Q: What does HSE06 hybrid DFT give for CsAlS2 in #15 (on the lattice of CsAlSe2)?
A: The mean distance to the nearest neighbour is 2.677 Å and the mean distance from the S site to its 2 nearest neighbours is 2.275 Å.

Q: What does r2SCAN meta-GGA give for Pt2FeGa in #123?
A: The electrons per atom (filled shells, Ga 4p) is 2.4 and the band centre from the Fermi level (filled shells, Ga 4p) is -4.84 eV.

Task: estimate the r2SCAN meta-GGA result for Na3Th(PO4)(P2O7) in P-1.
Answer: electron Frohlich coupling 44.8 and mean longitudinal polar phonon 51 meV

Task: estimate the r2SCAN with HSE06 band edges result for v_{Ba} in Ruddlesden-Popper Ba2ZrO4 in #139 (remark: further charges may be stable).
Answer: zero phonon line (electron capture at charge -1) 3.54 eV, relaxation energy (electron capture at charge -1) 1.30 eV, mean phonon energy (electron capture at charge -1) 45 meV, lower bound on the Huang Rhys factor (electron capture at charge -1) 29.1, classical barrier to nonradiative capture (electron capture at charge -1) 0.97 eV and emission peak if radiative (electron capture at charge -1) 2.24 eV

Task: estimate the r2SCAN meta-GGA result for MgAuZn in Cmcm.
Answer: elastic constant (C44) 28.2 GPa, elastic constant (C55) 52.9 GPa and elastic constant (C66) 41.3 GPa

Task: estimate the r2SCAN meta-GGA result for CsCu2F7 in C2/c.
Answer: mean Bader charge (Cs) 0.96 e, mean Bader charge (Cu) 1.61 e and mean Bader charge (F) -0.60 e

Task: estimate the SevenNet-l3i5 (machine-learned potential) result for ordered Hg0.25Zn0.75Se0.125S0.125Te0.75 in #8.
Answer: bulk modulus 45 GPa

Q: What does r2SCAN meta-GGA give for Na7TaO6 in #146?
A: The calculated band gap is 3.38 eV.

Task: estimate the r2SCAN+SOC result for MgZn2Ir in #225.
Answer: volume 14.4 Å³ per atom

Q: What does HSE06 hybrid DFT give for Mn4(PO4)3 in #9?
A: The sizes of the largest moments within atomic spheres (Mn) is 4.28 μB.

Task: estimate the r2SCAN+rVV10 result for TlAc3O6 in Cmc21.
Answer: net magnetic moment 0.00 μB per atom

Task: estimate the r2SCAN meta-GGA result for Ca3AuN in #221.
Answer: width of the hyperbolic range of photon energy 0.00 eV, chroma C* 29, lightness L* 45, redness a* 15, yellowness b* -25 and least plasma energy over polarisations 3.50 eV

Task: estimate the r2SCAN+rVV10 result for EuAuSb in #194.
Answer: magnetisation 1.04 T and spin polarisation at Fermi level 82 %
Measurements on EuAuSb (P63/mmc) find a saturation moment per atom of 2.28 μB (single crystal, in a saturating field, along c, Isothermal magnetization at 2 K).

Q: What does r2SCAN+rVV10 give for K2PuSnTe4 in #10?
A: The volume is 35.8 Å³ per atom.

Task: estimate the r2SCAN meta-GGA result for FeTiTe in #216 (at 300 K).
Answer: lattice thermal conductivity 24 W/(m K), isotopically pure lattice thermal conductivity 26 W/(m K), lattice thermal conductivity in 100 nm grains 14 W/(m K), lattice thermal diffusivity 11 mm²/s, isochoric heat capacity 2.26 MJ/(m³ K) and heat capacity weighted anharmonic linewidth percent of frequency 0.42

Q: What does r2SCAN+SOC give for holes in Bi3InO7 in C2221 (remark: The undoped crystal's own electrons and holes change the coefficient by 10 μV/K or more up to 10¹⁹ per cm³ at 300 K, up to 10²⁰ at 600 K and up to 10²¹ at 900 K, and the second set's often at heavier doping and lower temperature too. Those values, of which some even have their sign reversed, hang on the gap, and on giving electrons and holes the same relaxation time. r2SCAN usually makes a gap too narrow. HSE06 gives these bands a gap of 0.39 eV)?
A: The Seebeck coefficient at 600 K (doping 1e+18 per cm³) is -37 μV/K, the Seebeck coefficient at 600 K (doping 1e+19 per cm³) is -25 μV/K, the Seebeck coefficient at 600 K (doping 1e+20 per cm³) is 95 μV/K and the Seebeck coefficient at 600 K (doping 1e+21 per cm³) is 188 μV/K.